r2SCAN meta-GGA gives oP10-iron tetraboride (FeB4) an isochoric heat capacity C$_V$ at T = 50 K of 2.0 J/(mol K), an isochoric heat capacity C$_V$ at T = 100 K of 13.5 J/(mol K), an isochoric heat capacity C$_V$ at T = 200 K of 46.5 J/(mol K), an isochoric heat capacity C$_V$ at T = 298 K of 72.5 J/(mol K), an isochoric heat capacity C$_V$ at T = 600 K of 106.5 J/(mol K) and an isochoric heat capacity C$_V$ at T = 1000 K of 117.5 J/(mol K).
r2SCAN meta-GGA gives V12Fe3Co [Pmmm] a hull distance of 10 meV per atom, a cohesive energy per atom of 4.77 eV per atom, a density of states at the Fermi level of 0.72 per eV per atom, a bare linear specific-heat coefficient γ$_b$ of 27.0 mJ/(mol K²) and a density ρ of 7.00 g/cc.
PBEsol+DMFT gives Zn$_6$NbHf [P4/mmm] a linear specific heat coefficient γ of 9.528 mJ/(mol K²).
r2SCAN meta-GGA gives Ga$_2$ZnCu$_4$Sc [R$\bar{3}$m] a hull distance of 92 meV per atom, a cohesive energy per atom of 3.55 eV per atom, a density of states at the Fermi level of 0.43 per eV per atom, a bare linear specific-heat coefficient γ$_b$ of 8.08 mJ/(mol K²) and a density ρ of 7.45 g/cc.
r²SCAN+rVV10 predicts that ZnAg$_2$GeTe$_4$ [I$\bar{4}$] has an isochoric heat capacity C$_V$ at T = 50 K of 97.6 J/(mol K), an isochoric heat capacity C$_V$ at T = 100 K of 155.2 J/(mol K), an isochoric heat capacity C$_V$ at T = 200 K of 185.6 J/(mol K), an isochoric heat capacity C$_V$ at T = 298 K of 192.8 J/(mol K), an isochoric heat capacity C$_V$ at T = 600 K of 197.6 J/(mol K) and an isochoric heat capacity C$_V$ at T = 1000 K of 199.2 J/(mol K).
r2SCAN meta-GGA predicts that HfTi2C [Cmmm] has a hull distance of 77 meV per atom, a cohesive energy per atom of 6.34 eV per atom, a density of states at the Fermi level of 0.72 per eV per atom, a bare linear specific-heat coefficient γ$_b$ of 6.84 mJ/(mol K²), a density ρ of 7.61 g/cc and a DFT+SOC formation energy of -0.500 eV per atom.
PBEsol+DMFT predicts that VRuTaN$_3$ [P3] has a linear specific heat coefficient γ of 6.888 mJ/(mol K²).
PBEsol+DMFT gives the (0001) surface of Ni3Au2In2 [R-3m] (6.7 Å film) a linear specific heat coefficient γ of 15.029 mJ/(mol K²).
PBEsol+DMFT predicts that PdZr$_2$Si$_2$ [Immm] (uniaxial strain ε = +1% along [010]) has a linear specific heat coefficient γ of 7.215 mJ/(mol K²).
r2SCAN meta-GGA predicts that Na$_3$B$_{20}$ [Cmmm] has a hull distance of 0.0 meV per atom, a cohesive energy per atom of 5.62 eV per atom, a density of states at the Fermi level of 0.08 per eV per atom, a bare linear specific-heat coefficient γ$_b$ of 4.6 mJ/(mol K²) and a density ρ of 2.17 g/cc.
r²SCAN, quasi-harmonic to first order, at constant pressure, with the electrons' part, if any predicts that Ru$_2$CaC$_2$ [Fddd] has a heat capacity at constant pressure at 300 K (r2SCAN) of 101.5 J/(mol K).
r2SCAN meta-GGA predicts that PdMgP [P$\bar{6}$2m] has a hull distance of 46 meV per atom, a cohesive energy per atom of 3.73 eV per atom, a density of states at the Fermi level of 0.54 per eV per atom, a bare linear specific-heat coefficient γ$_b$ of 3.81 mJ/(mol K²) and a density ρ of 5.75 g/cc.
r2SCAN meta-GGA predicts that AgPtCa$_2$ [P2$_1$/m] has a hull distance of 0.0 meV per atom, a cohesive energy per atom of 3.85 eV per atom, a density of states at the Fermi level of 0.35 per eV per atom, a bare linear specific-heat coefficient γ$_b$ of 3.32 mJ/(mol K²), a density ρ of 6.52 g/cc and a DFT+SOC formation energy of -0.645 eV per atom.
r²SCAN, harmonic, at constant volume gives Zn$_2$GeSiP$_4$ [I$\bar{4}$] a harmonic heat capacity C$_V$ at 298 K (r2SCAN) of 170.4 J/(mol K).
PBEsol+DMFT predicts that cubic perovskite MoPbO$_3$ has a linear specific heat coefficient γ of 8.170 mJ/(mol K²).
r²SCAN+U gives Sr2CrNbO6 [C2/m] an isochoric heat capacity C$_V$ at T = 50 K of 33 J/(mol K), an isochoric heat capacity C$_V$ at T = 100 K of 87 J/(mol K), an isochoric heat capacity C$_V$ at T = 200 K of 160 J/(mol K), an isochoric heat capacity C$_V$ at T = 298 K of 196 J/(mol K), an isochoric heat capacity C$_V$ at T = 600 K of 233 J/(mol K) and an isochoric heat capacity C$_V$ at T = 1000 K of 243 J/(mol K).
PET-OMAD-S (machine-learned potential) gives cubic gallium phosphide (GaP) an average linear CTE at 300 K of 4.801 ×10⁻⁶ K⁻¹, a thermodynamic Grüneisen parameter γ$_{th}$ at 300 K of 0.625, a C$_p$ at 300 K of 44.02 J/(mol K) and a third-law entropy at 298.15 K of 54.30 J/(mol K). Experimentally, GaP (F-43m) has a linear thermal expansion coefficient of 4.6 10⁻⁶/K (300 K), a Grüneisen parameter of 0.76 (high-temperature value, thermal expansion), a heat capacity of 44.2 J/(mol K) (300 K) and a standard entropy of 12.5 cal/(mol K) (298 K).
r2SCAN meta-GGA predicts that Al$_2$Ag$_2$TeS$_3$ [C2] has a vib. entropy (50 K) of 49.6 J/(mol K), a vib. entropy (100 K) of 111.2 J/(mol K), a vib. entropy (200 K) of 206.4 J/(mol K), a vib. entropy (298 K) of 274.4 J/(mol K), a vib. entropy (600 K) of 405.6 J/(mol K) and a vib. entropy (1000 K) of 505.6 J/(mol K).
r2SCAN meta-GGA gives CoVB$_2$ [Pnma] a hull distance of 111 meV per atom, a cohesive energy per atom of 5.94 eV per atom, a density of states at the Fermi level of 0.59 per eV per atom, a bare linear specific-heat coefficient γ$_b$ of 5.52 mJ/(mol K²) and a density ρ of 6.43 g/cc.
r2SCAN meta-GGA predicts that GaRuSr [P4/nmm] has a hull distance of 14 meV per atom, a cohesive energy per atom of 3.96 eV per atom, a density of states at the Fermi level of 0.54 per eV per atom, a bare linear specific-heat coefficient γ$_b$ of 3.81 mJ/(mol K²) and a density ρ of 6.02 g/cc.
r²SCAN+rVV10 gives BaSn3As3 [R-3] a hull distance of 81 meV per atom, a cohesive energy per atom of 3.53 eV per atom, a density of states at the Fermi level of 0.13 per eV per atom, a bare linear specific-heat coefficient γ$_b$ of 2.24 mJ/(mol K²), a density ρ of 5.55 g/cc and a DFT+SOC formation energy of -0.415 eV per atom.
r2SCAN meta-GGA gives Ca2Pd4InSn [P-3m1] a hull distance of 27 meV per atom, a cohesive energy per atom of 4.01 eV per atom, a density of states at the Fermi level of 0.45 per eV per atom, a bare linear specific-heat coefficient γ$_b$ of 8.48 mJ/(mol K²), a density ρ of 7.42 g/cc and a DFT+SOC formation energy of -0.732 eV per atom.
r²SCAN+U gives Tc$_2$NiAgO$_8$ [C2/m] a hull distance of 58 meV per atom, a density of states at the Fermi level of 0.35 per eV per atom, a bare linear specific-heat coefficient γ$_b$ of 10.0 mJ/(mol K²) and a density ρ of 4.69 g/cc.
r2SCAN meta-GGA predicts that Nd2AuP3 [Pnma] (remark: 4f levels left out) has a hull distance of 54 meV per atom, a density of states at the Fermi level of 0.09 per eV per atom, a bare linear specific-heat coefficient γ$_b$ of 1.26 mJ/(mol K²), a density ρ of 7.28 g/cc and a DFT+SOC formation energy of -1.188 eV per atom.